Computed values

Formula, Space group, System, experimental value, Method, Remark, Highest phonon wavenumber at q = 0 (without LO–TO splitting) [cm⁻¹]
Pb6SnS3Te4, "Cm, No. 8", -, -, PET-MAD-S 1.6 (machine-learned potential), without LO-TO splitting, 217
PtTe2F, C2/m, -, -, r2SCAN+rVV10, without LO-TO splitting, 383
SnAgCsCl6, "P312, No. 149", +4.5% [11-20]/[1-100] shear strain, -, DFT-PBEsol, without LO-TO splitting, 291
antiperovskite SnBa3O, "Pm-3m, No. 221", -, -, DFT-HSE06, without LO-TO splitting, 165
PSnF7, "P-1, No. 2", -, -, rVV10, without LO-TO splitting, 788
AuCuSe4, "P21/m, No. 11", -, -, DFT-r2SCAN, without LO-TO splitting, 244
Ba3Se2Te, "P-3m1, No. 164", -, -, PET-OMAD-S (machine-learned potential), without LO-TO splitting, 143
CuAu-ordered InCuSe2, -, -, InCuSe2 (I-42d): highest zone-centre phonon 212 cm⁻¹ (unpolarised far-infrared reflectivity), r2SCAN+rVV10, without LO-TO splitting, 212
PbSe, "Cm, No. 8", -, -, r2SCAN+rVV10, without LO-TO splitting, 156
La2PdCuAl4, Amm2, -, -, DFT-PBEsol, without LO-TO splitting, 350
ZrNbSi, P-62m, -, -, DFT-HSE06, without LO-TO splitting, 437
rock-salt GaP, -, -, GaP (F-43m): highest zone-centre phonon 364.8 cm⁻¹ (far-infrared ellipsometry), SG4, without LO-TO splitting, 176